YbGa2 (space group P63/mmc) / DFT (r2SCAN) / electronic DOS at the Fermi energy: 0.29 per eV per atom
ordered Sr3As1.5P0.5 (space group P2_1/c) / r2SCAN+rVV10 / bulk modulus: 36 GPa
PtB2S4O16 (space group P-1) / r2SCAN and r2SCAN+rVV10 / static εr: 4
Ga2PdHo (space group Cmcm) / DFT (r2SCAN) (remark: metallic, and in good metals electrons carry most of the heat) / ratio of bulk modulus to shear modulus: 1.97 / longitudinal sound velocity: 4.43 km/s / transverse elastic wave velocity vt: 2.44 km/s / average sound velocity: 2.71 km/s / θD: 308 K / minimal lattice thermal conductivity (k_min): 0.75 W m-1 K-1
Cu4FeS4 (space group I-42m) / DFT (r2SCAN) / mean atomic volume: 17 Å³ per atom
AcPb2TlBr8 (space group P2/m) / r2SCAN+rVV10 / energy above the hull (EAH): 107 meV/atom / cohesive energy (E_coh): 3.41 eV per atom / volumetric mass density: 5.37 g cm⁻³ / formation energy with SOC: -1.328 eV per atom
1T-PtSe2 / DFT (LDA) (remark: doubtful: it relaxed to a cell whose proportions differ from the given one's by over 8%) / min. optical phonon freq. at Γ (imag. as negative): 164.2 cm^-1
Zn4AuPd (space group C2/m) / DFT (r2SCAN) / heat of formation: -0.3 eV per atom
CoRh2TiO6 (space group R3) / r2SCAN+U / mean atomic volume: 10 Å³ per atom
PuPmRb2O6 (space group Fm-3m) / DFT (r2SCAN) (remark: 4f levels left out) / energy above the hull (EAH): 0.0 meV/atom / volumetric mass density: 6.60 g cm⁻³ / total magnetization excluding 4f moments: 0.00 μB per formula unit
Ta2CTe2 (space group R-3m) / HSE06+D3(BJ) / min. optical phonon freq. at Γ (imag. as negative): 85.28 cm^-1
CdI2-type ZrTe2, Fe_Zr defect, 1 out of 9 / rVV10 / substitution energy: 3.4 eV
GaAu4Ge (space group P2/m) / DFT (r2SCAN) / electronic DOS at the Fermi energy: 0.30 per eV per atom
ScNbC2 (space group P63/mmc) / hybrid DFT (HSE06) / density of states N(E) averaged over approximately EF ± 0.4 eV: 0.190 states/eV per atom
RhMg2Si3 (space group P6_3/mmc) / DFT (r2SCAN) / mean atoms-in-molecules (AIM) charge on Mg: 1.63 e / mean atoms-in-molecules (AIM) charge on Rh: -1.62 e / mean atoms-in-molecules (AIM) charge on Si: -0.55 e
MoZn3N4 (space group Pmn2_1), wavelength: 355, thickness: 2000, diameter: 50, bias: 3, gap: HSE06, bands: semilocal, shift: -0.79 / HSE06, with r2SCAN's spin-orbit correction and a shift set by hand (remark: with an input set by hand) / calculated bandgap of the photodiode absorber: 2.49 eV
RuOsTa6 (space group C2/m) / DFT (r2SCAN) / density of states N(E) averaged over approximately EF ± 0.4 eV: 0.526 states/eV per atom
GaB2P2Sb (space group P3m1) / DFT (r2SCAN) / calculated band-gap energy: 0.4 eV
Rh3PtGa2 (space group P2/m), +1% biaxial strain in the (001) plane / HISS / density of states N(E) averaged over approximately EF ± 0.2 eV: 0.429 states/eV per atom / energy relative to the unstrained structure: 3.466 meV/atom / mean in-plane stress σ∥ (positive = tensile): 3.704 GPa
Au2InSb (space group Pm) / DFT (PBEsol) / min. optical phonon freq. at Γ (imag. as negative): 39.17 cm^-1
Ca4Nb2O9 (space group P63/m) / SevenNet-l3i5 (machine-learned potential) / bulk modulus: 97 GPa
ZrBaGe2O7 (space group C2), for T = 600 K / DFT (r2SCAN) / a-axis phonon thermal conductivity κph: 2.3 W m-1 K-1 / lattice contribution to the b-axis thermal conductivity: 1.6 W m-1 K-1 / κL along c: 2.4 W m-1 K-1
GaAgBa2N (space group P2_1/m) / r2SCAN+rVV10 / mean atomic volume: 27 Å³ per atom
Zr9Mo4Fe (space group P63/mmc) / DFT (r2SCAN) / average on-site force constant of Zr: 118 N/m / average on-site force constant of Mo: 161 N/m / average on-site force constant of Fe: 98 N/m
NaSb (space group P2_1/c) / vdW-DF2 / mean atomic volume: 32 Å³ per atom [measured: volume = 29.80 Å³/atom (diffraction)]
Sc2S2Se (space group Immm), uniaxial ε_[001] = +2%, ε⊥ = 0 / hybrid DFT (HSE06) / calculated band-gap energy: 2.2 eV
La5Cu2Ge (space group I4/mcm) / DFT (r2SCAN) / heat of formation: -0.3 eV per atom
h-BN (space group P63/mmc), -3.6% uniaxial strain along [1-100] / GFN1-xTB (tight binding) / energy relative to the unstrained structure: 30.11 meV/atom / σ (uniaxial, tension positive): -29.32 GPa
Zn3ScY2 (space group P4/mmm) / DFT (PBEsol) / (ρλ)_ab: 11.08 10⁻¹⁶ Ω m² / bulk resistivity × MFP, c direction: 15.36 10⁻¹⁶ Ω m² / Poisson's ratio νH in the Hill approximation: 0.280 / longitudinal wave velocity of the polycrystalline aggregate: 4.625 km/s / aggregate shear-wave velocity VS: 2.558 km/s / Debye temperature from elastic constants: 310.0 K
pyrite-type OsTe2 / rev-vdW-DF2 / heat of formation: -0.1 eV per atom
AlIr2NbSr (space group I-4m2) / hybrid DFT (HSE06) / calculated band-gap energy: 0.0 eV
Ti6CCl12 (space group P1) / hybrid DFT (HSE06) / magnitude of the largest Ti magnetic moment within atomic spheres: 0.84 μB